Simulation summary

formula; space group; case; lab value; theory; remark; result
MgSc2S4 thiospinel; -; -; volume = 21.43 Å³/atom (diffraction); r2SCAN; -; volume 21.6 Å³/atom
KBr(100) [Fm-3m]/TmN(100) [Fm-3m] interface; -; -; -; r²SCAN+rVV10 with HSE06 band edges; 4f levels left out; "valence offset (film less substrate) -3.42 eV; conduction offset (film less substrate) 1.16 eV"
film of TiSe2(0001) [P-3m1] on ZnTe(110) [F-43m]; -; -; -; r²SCAN+rVV10; this method failed a lab check: work of separation; work of separation 0.202 J/m²
CeTm3S6; P21/m; -; -; r2SCAN; -; "shear modulus 37.4 GPa; Young's modulus 96.9 GPa; Poisson ratio 0.30; density 6.06 g/cm³; hydrostatic bulk modulus 78.4 GPa; universal anisotropy index 0.27"
BaTeS3; Pnma; interstitial S; -; r²SCAN+rVV10 with HSE06 band edges; further charges may be stable; "zero phonon line (electron capture at charge +2) 1.86 eV; relaxation energy (electron capture at charge +2) 1.16 eV; mean phonon energy (electron capture at charge +2) 14 meV; lower bound on the Huang Rhys factor (electron capture at charge +2) 83.5; classical barrier to nonradiative capture (electron capture at charge +2) 0.11 eV; emission peak if radiative (electron capture at charge +2) 0.70 eV"
YZrAs2; P4/mmm; -; -; r2SCAN; -; "field gradient Vzz (Y) 0.46 ×10²¹ V/m²; field gradient's asymmetry (Y) 0.00; field gradient Vzz (Zr) -1.47 ×10²¹ V/m²; field gradient's asymmetry (Zr) 0.00; quadrupole coupling size (Zr) 6.26 MHz; highest NQR line (Zr) 1.88 MHz"
GdPdBi; F-43m; -; -; revPBE+D3; -; spin moment of Gd 6.96 μB
Sr2AgAuBi2; P3m1; -; -; r²SCAN+rVV10; -; "permittivity at 633 nm (ε1) 30; permittivity at 633 nm (ε2) 17"
Ag4TiSe4; I-42m; -; -; HSE06; -; "electronic permittivity 7.03; refractive index 2.65; birefringence 0.060; reflectance below the gap 0.205; electronic polarisability 34.8 Å³ per formula unit"
VTe3; P21/c; -; -; r²SCAN+rVV10; -; "energy above hull 55 meV/atom; cohesive energy 3.47 eV/atom; density 6.30 g/cm³; formation energy with spin-orbit coupling -0.351 eV/atom"
Sr3CaPtO6; R-3c; electrons in the conduction band; -; HSE06+SOC; -; "Seebeck coefficient at 600 K (doping 1e+18 per cm³) -826 μV/K; Seebeck coefficient at 600 K (doping 1e+19 per cm³) -627 μV/K; Seebeck coefficient at 600 K (doping 1e+20 per cm³) -429 μV/K; Seebeck coefficient at 600 K (doping 1e+21 per cm³) -230 μV/K"
MgIn5Sn2; Pbam; -; -; r2SCAN; -; formation energy 0.03 eV/atom
ZnB2C8N8; P-3m1; -; -; r²SCAN+rVV10; -; "mean Bader charge (Zn) 1.46 e; mean Bader charge (B) 2.14 e; mean Bader charge (C) 0.62 e; mean Bader charge (N) -1.33 e"
AsI3F6; P-1; -; -; r²SCAN+rVV10; -; bulk modulus 14 GPa
Sr2MgF6; P21/c; -; -; r2SCAN; -; formation energy -4.04 eV/atom
(110) Y2RuIr surface; Fm-3m; -; -; r2SCAN; on (110), with the saddle 0.13 eV below the gas; barrier to splitting gaseous CH4 in r2SCAN 0.00 eV